First-principles data

Formula	Symmetry	System	experiment	Functional	Result
trigonal magnesium antimonide	-	at 3 GPa	Mg3Sb2 (P-3m1) at ambient pressure: volume 26.18 Å³/atom (diffraction)	LDA	mean atomic volume 23.5 A^3/atom
CeRuCuP2	P4/nmm	-	-	r2SCAN	ρ_calc 7.27 g/cm³; cohesion energy 5.16 eV/atom; density of states at the Fermi level 0.27 per eV per atom